Computed values

## gallium mononitride, uniaxially strained by -2% along [0001]
GW (G₀W₀@PBE) results
theoretical bandgap: 3.2 eV
experiment: unstrained GaN (hexagonal, P63mc): band gap 3.4 eV

## Ni3Rb2O4 (Fddd)
HSE06 results
theoretical bandgap: 3.5 eV

## Ga2SrTe4 (I422)
HSE06 results
theoretical bandgap: 1.0 eV
experiment: Ga2SrTe4 (I4/mcm): band gap 0.93 eV (powder, 295 K, diffuse reflectance)

## LaBa2SbO6 (Fm-3m)
HSE06 results
theoretical bandgap: 5.9 eV

## Zr2HfGeO8 (P-4m2)
HSE06@PBE results
theoretical bandgap: 2.4 eV

## Zn4RbSbAs2 (P4/nmm)
HSE06 results
theoretical bandgap: 0.2 eV

## Na6O(SO4)S (F-43m)
HSE06 results
theoretical bandgap: 3.0 eV

## chromium thiochloride (F-43m)
HSE06 results
theoretical bandgap: 2.8 eV

## Ni3O4 (Cmmm)
r2SCAN results
theoretical bandgap: 0.6 eV

## CrCs2Cl6 (I4/mmm)
r²SCAN+U results
theoretical bandgap: 0.3 eV

## Rb2O (Pnma)
HSE06 results
theoretical bandgap: 3.4 eV

## Pb2CO3F2 (Cm)
HSE06 results
theoretical bandgap: 4.8 eV

## ZrSiN2O (Cc), (010) slab, 5.7 Å thick layer
HSE06 results
theoretical bandgap: 3.7 eV

## half-Heusler NiScSb, +1.5% (001) biaxial strain
GW (G₀W₀@PBE) results
theoretical bandgap: 0.5 eV
experiment: unstrained NiScSb (F-43m): band gap 0.38 eV (Arrhenius fit of resistivity)

## AsSeCl (P21/c)
HSE06+D3 results
theoretical bandgap: 1.8 eV

## Be2BPN4 (I-4)
HSE06 results
theoretical bandgap: 5.1 eV

## indium(II) telluride (Fm-3m)
r2SCAN results
theoretical bandgap: 0.0 eV
experiment: InTe (tetragonal TlSe-type, I4/mcm): band gap 0.4 eV (77 K, scanning tunnelling spectroscopy)

## Tl2Co3O8 (R-3m)
r2SCAN results
theoretical bandgap: 0.0 eV

## NaCl-type calcium monotelluride
HSE06@PBE results
theoretical bandgap: 2.3 eV
experiment: optical gap 4.1 eV

## ferroelectric lithium metaniobate (R3c), (11-20) slab, 10.1 Å thick layer
HSE06@PBE results
theoretical bandgap: 5.1 eV
experiment: bulk LiNbO3 (trigonal, R3c): band gap 4.0 eV

## zinc-blende beryllium selenide (F-43m)
PBE results
theoretical bandgap: 2.7 eV
experiment: band gap 4.0 eV

## AgLaBaS3 (Cmcm)
r²SCAN+rVV10 results
theoretical bandgap: 2.1 eV

## Zr2ONCl2 (R3m)
r²SCAN+rVV10 results
theoretical bandgap: 0.0 eV

## AlGa2As3 (I-4m2)
PBE0 results
theoretical bandgap: 2.3 eV